Computed values

| Compound | Symmetry | System | Method | Remark | Result | observed |
|---|---|---|---|---|---|---|
| VMnIrGa | I-4m2 | - | r²SCAN | - | electrons per atom (filled shells, Ga 4s) 1.2; band centre from the Fermi level (filled shells, Ga 4s) -7.78 eV; electrons per atom (filled shells, Ga 4p) 2.7; band centre from the Fermi level (filled shells, Ga 4p) -3.90 eV | - |
| YAgSe2 | P-421m | - | r²SCAN | - | strongest infrared line 147 cm-1; strongest infrared line's intensity 379 km/mol; total infrared intensity 1194 km/mol; highest polar longitudinal frequency 227 cm-1 | - |
| RuOs2O6 | P42/mnm | double counting: following, bands: pbesol, kelvin: 600 | PBEsol+DMFT at 600 K | - | magnetic ions' share of the states at the poorer edge of the gap by DMFT, taken as 0 if there is no gap or a wide band sets it 0.00 %; quasiparticle weight by DMFT 0.95 | - |
| ordered Hg0.5Zn0.5Se | Pmn21 | electrons | HSE06+SOC | - | Seebeck coefficient at 300 K (doping 1e+18 per cm³) -178 μV/K; Seebeck coefficient at 300 K (doping 1e+19 per cm³) -58 μV/K | - |
| Ti3MoRh2 | P-3m1 | - | r²SCAN | - | calculated band gap 0.00 eV | - |
| Ag2BeSiTe4 | I-4 | - | HSE06+SOC | - | undoped conductivity over relaxation time (a, 900 K) 0.00042 ×10¹⁸ per Ω m s; undoped conductivity over relaxation time (c, 900 K) 0.00036 ×10¹⁸ per Ω m s | - |
| a-GaO (atomic ratio Ga:O = 40:60) | - | substitutional Si on the Ga site, averaged over sites, E_F = E_VBM, μ_Si and μ_Ga from elemental Si and α-Ga | r²SCAN | the same calculation in HSE06 failed its lab check; a learned potential made the glass | formation energy (charge +1) -4.41 eV | - |
| CaPt2Cu3 | P6/mmm | - | r²SCAN | - | quadrupole coupling size (Cu) 26.3 MHz; highest NQR line (Cu) 13.2 MHz | - |
| Ce4PSe3 | Cmmm | - | HSE06 | - | calculated band gap 0.00 eV | - |
| VPbO2 | R-3m | [11-20] axis strained uniaxially by +1% | SevenNet-l3i5 (machine-learned potential) | - | lowest optical phonon at the zone centre (negative if imaginary) 47.96 cm⁻¹ | - |
| MgSeO3 (magnesium selenite) | Pnma | - | GW (G₀W₀@r2SCAN) | - | calculated band gap 6.79 eV | - |
| Fe2IrSi | Immm | - | r²SCAN | - | calculated band gap 0.00 eV | - |
| Ce3B2N4 | Immm | - | r²SCAN | - | formation energy -1.55 eV per atom | - |
| Ag2OF3 | P-1 | - | r2SCAN+rVV10 | - | elastic constant (C44) 15.5 GPa; elastic constant (C55) 11.6 GPa; elastic constant (C66) 18.5 GPa; elastic constant (C14) -2.2 GPa; elastic constant (C15) 1.6 GPa; elastic constant (C16) 7.6 GPa | - |
| ordered Hf0.125Zr0.875 | Immm | - | r2SCAN, Reuss's bound at 300 K | - | Reuss bulk modulus at 300 K by r2SCAN 93.7 GPa | - |
| MgMnGe | P4/nmm | - | r²SCAN | - | zero point swelling 0.70 % of volume; volume at 300 K 17.84 Å³/atom; density at 300 K 4.71 g/cm³; static bulk modulus 67 GPa; bulk modulus at 0 K 65 GPa; bulk modulus at 300 K 63 GPa | volume 17.14 Å³/atom (diffraction) |
| BaCu3O4 | Cmmm | +0.75% uniaxial strain along [001] | r2SCAN-L | doubtful | magnetic moment 0.12 μB per atom | - |
| AgSbF6 (silver hexafluoroantimonate) | Ia-3 | - | r²SCAN | - | formation energy -2.23 eV per atom | - |
| CsAg2InCl6 | R3 | - | r2SCAN+rVV10 | - | electron effective mass 0.43 electron masses | - |
| Ba3Al2P4 | Pnma | - | r2SCAN+rVV10 and r2SCAN | - | mean longitudinal polar phonon 29 meV | - |
| TiMoNi4Si9 | Cm | neutral interstitial Ni, relative to the pure elements, supercell of 45 atoms | SevenNet-0 (machine-learned potential) | - | formation energy -0.58 eV | - |
| Cu2HgSiTe4 | Pc | temperature: 300 | Boltzmann equation in PET-MAD, on a structure that the potential relaxed and DFT didn't | - | mean lattice thermal conductivity at 300 K by the Boltzmann equation in a learned potential 1.76 W/(m K); lattice thermal conductivity in its best direction at 300 K by the Boltzmann equation in a learned potential 1.92 W/(m K); lattice thermal conductivity in its worst direction at 300 K by the Boltzmann equation in a learned potential 1.59 W/(m K); ratio of the best direction's lattice thermal conductivity to the worst's at 300 K by the Boltzmann equation in a learned potential 1.21; mean lattice thermal conductivity with one isotope of each element at 300 K by the Boltzmann equation in a learned potential 1.78 W/(m K); mean width of the phonons, as a share of their frequency, at 300 K by the Boltzmann equation in a learned potential 2.19 % | - |
| marcasite-type iron diphosphide | - | - | HSE06+SOC | - | undoped Seebeck coefficient (a, 900 K) -241 μV/K; undoped Seebeck coefficient (b, 900 K) 844 μV/K; undoped Seebeck coefficient (c, 900 K) -429 μV/K | - |
| CaNiO3 | P63/mmc | - | r2SCAN+U | - | formation energy -1.77 eV per atom | - |
| amorphous Al0.6Hf0.4O1.46N0.16 on 4H-SiC | - | - | dielectric-dependent PBE0 | a learned potential made the glass | calculated insulator gap 6.114 eV | - |
| La4RuRh | C2/c | - | r²SCAN | - | colour CIELAB (L*) 75; colour CIELAB (a*) 1; colour CIELAB (b*) 1; colour CIELAB (C*) 1 | - |
| Ca3Ga9Al2 | Immm | - | r²SCAN | - | interband ε2 (0.5 eV) 89; interband ε2 (0.75 eV) 42; interband ε2 (1 eV) 27; interband ε2 (1.25 eV) 28; interband ε2 (1.5 eV) 28; interband ε2 (2 eV) 32 | - |
| MoO3 (molybdenum trioxide) | Pna21 | interstitial H atom | HSE06 | - | transition level above valence band (+1/0) 3.06 eV; transition level below conduction band (+1/0) 0.02 eV | - |
| Na2LiI3 | Immm | - | r2SCAN+rVV10 | - | volume 30.7 Å³ per atom | - |
| SiTe (silicon monotelluride) | Cmc21 | - | r2SCAN+SOC | The undoped crystal's own electrons and holes change the coefficient by 10 μV/K or more up to 10¹⁸ per cm³ at 600 K and up to 10¹⁹ at 900 K, and the second set's often at heavier doping and lower temperature too. Those values, of which some even have their sign reversed, hang on the gap, and on giving electrons and holes the same relaxation time. r2SCAN usually makes a gap too narrow. HSE06 gives these bands a gap of 0.91 eV | undoped carriers of each sign (300 K) 1.7e+14 per cm³; undoped carriers of each sign (600 K) 2.2e+17 per cm³; undoped carriers of each sign (900 K) 3.2e+18 per cm³ | - |
| RbCeSeS | R3m | - | r2SCAN+rVV10 | - | electron density of states mass 9.7 m_e; effective density of conduction states at 300 K 7.5e+20 per cm³; distance to the next conduction band of its spin 0.03 eV; distance to the conduction bottom of the other spin 0.16 eV; hole mass 41 m_e; hole density of states mass 22 m_e | - |
| ordered Mg1.5Cd0.5OS | C2 | - | SevenNet-l3i5+D3(BJ) (machine-learned potential) | without LO-TO splitting | highest zone-center phonon 501 cm⁻¹ | - |